4H-SiC, F substituting for C complexed with a N interstitial defect | r2SCAN (remark: F_C–N_i(+2) can rearrange into a lower defect; F_C–N_i can rearrange into a lower defect; N_i can rearrange into a lower defect) | E_bind for F_C^2+ + N_i^0 ⇌ (F_C–N_i)^2+ (energy released on pairing): 3.06 eV
FeNi2P (Pnma) | r2SCAN+SOC | Ni orbital moment for magnetization along the c axis: 0.006 μB
YF3 (P63/m), interstitial Y | HSE06 | (2+/3+) triple donor level above the valence band: 7.95 eV | (2+/3+) triple donor level below the conduction band: 2.48 eV | (0/2+) transition level above the valence band: 8.21 eV | (0/2+) transition level below the conduction band: 2.22 eV
CuMn (P4/nmm) | r2SCAN | magnetization M: 0.00 μB per atom
UAs2 (Pnma) | r2SCAN | mean atomic volume: 22.2 Å³ per atom; vs observed: UAs2 (P4/nmm): volume 21.15 Å³/atom (diffraction)
Fe3Hf5 (P4/mmm) | r2SCAN | reflectance at a wavelength of 450 nm: 47 % | reflectance at a wavelength of 550 nm: 49 % | reflectance at a wavelength of 633 nm: 56 % | reflectance at a wavelength of 650 nm: 56 %
Hg2SnSiP4 (I-4), at 300 K | r2SCAN | κL: 2.1 W/(m K) | κL (isotopically pure): 2.1 W/(m K) | κL at 100 nm grain size: 1.1 W/(m K) | thermal diffusivity α (lattice only): 1.3 mm²/s | CV/V: 1.58 MJ/(m³ K) | specific-heat-weighted anharmonic phonon linewidth in percent of frequency: 1.4
AgK2SbO4 (I-4) | r2SCAN | ΔEf: -1.36 eV per atom
Ga2TiHf (I41md) | r2SCAN | resistivity × MFP, worst axis: 50.6 ×10⁻¹⁶ Ω m²
Sb2SiTe4 (R-3m) | HSE06+SOC | Seebeck coefficient α at room temperature without doping: 59 μV/K
Mn2TiV3P6O24 (P1) | r2SCAN+U | zz component of the Ti electric-field-gradient tensor in its principal axis system: 0.70 ×10²¹ V/m² | η of the EFG at Ti: 0.67 | unsigned quadrupole coupling constant (QCC) of Ti: 4.16 MHz | Ti NQR frequency ν_NQR (highest line): 0.849 MHz
Na2NiSnF8 (Cmmm) | r2SCAN+U | mean atomic volume: 13.5 Å³ per atom
CuAlO2 (11-20) [P63/mmc]/ScAlN2 (100) [Pmc21] [wurtzite (11-20)] interface | r2SCAN+rVV10 | interfacial work of separation: 2.44 J/m2 | shortest film–substrate distance: 1.85 angstrom | interfacial dipole energy: 1.72 eV
Y6SbAs2S3 (C2/m) | r2SCAN (remark: metallic, and in good metals electrons carry most of the heat) | bulk/shear modulus ratio: 1.53 | longitudinal speed of sound: 5.45 km/s | shear sound velocity: 3.22 km/s | mean sound velocity vm: 3.57 km/s | T_Debye: 370 K | minimal lattice thermal conductivity (k_min): 0.80 W/(m K)
Sc2SeP (R-3m) | HSE06 | mean atomic volume: 19.4 Å³ per atom
non-crystalline Ge20Si50Se30 | r2SCAN+rVV10 (remark: a learned potential made the glass) | cv (harmonic, 500 K): 0.453 J g⁻¹ K⁻¹ | cv (harmonic, 600 K): 0.460 J g⁻¹ K⁻¹
marcasite-type RuAs2 (Pnnm), neutral As vacancy, As-rich | r2SCAN | ΔEf: 3.46 eV
Au2AgPd2 (Cmmm), spin-orbit: if heavy | the bands' velocities (r2SCAN, with PBEsol's spin-orbit correction) | Drude plasma frequency calculated with r2SCAN: 4.92 eV
P63/mmc Co(0001) on P-421m AgYTe2(101) | r2SCAN+rVV10 with HSE06 band edges (remark: this method failed a lab check: a barrier's change between two metals on one substrate) | Schottky barrier Φn: 0.850 eV | Schottky barrier Φp: 0.587 eV
MoTi2Mg, (110)-oriented slab, ca. 9 Å thick, in the ordered crystal's own setting, outermost Mg sites occupied by Ca | PBEsol | mean nearest-neighbor separation: 2.647 angstrom | vertical height h between the lowest and highest atoms: 8.601 angstrom | nearest-neighbor distance between a substituted site and the rest of the film: 3.205 angstrom
Cu2PO4F (C2/c), calculated at 300 K | r2SCAN | frequency below which phonons contribute 50% of κL in 100 nm grains: 117 1/cm | frequency below which phonons contribute 90% of κL in 100 nm grains: 368 1/cm
K2NiF4-type Ca2SiO4 | r2SCAN+SOC | valence-band spin splitting: 0.00 meV | valence-band spin-splitting coefficient α: 0.00 eV Å | spin splitting of the conduction band: 0.00 meV | conduction band spin splitting parameter αc: 0.00 eV Å
Pb2Zn2KRb3 (Pm) | PBEsol (remark: without LO-TO splitting) | highest phonon wavenumber at q = 0 (without LO–TO splitting): 207 1/cm
GdCBr (C2/m) | r2SCAN+rVV10 | stiffness matrix element C44: 9.6 GPa | stiffness matrix element C55: 11.2 GPa | stiffness matrix element C66: 24.4 GPa | stiffness matrix element C15: 5.7 GPa | stiffness matrix element C25: -4.7 GPa | stiffness matrix element C35: -0.7 GPa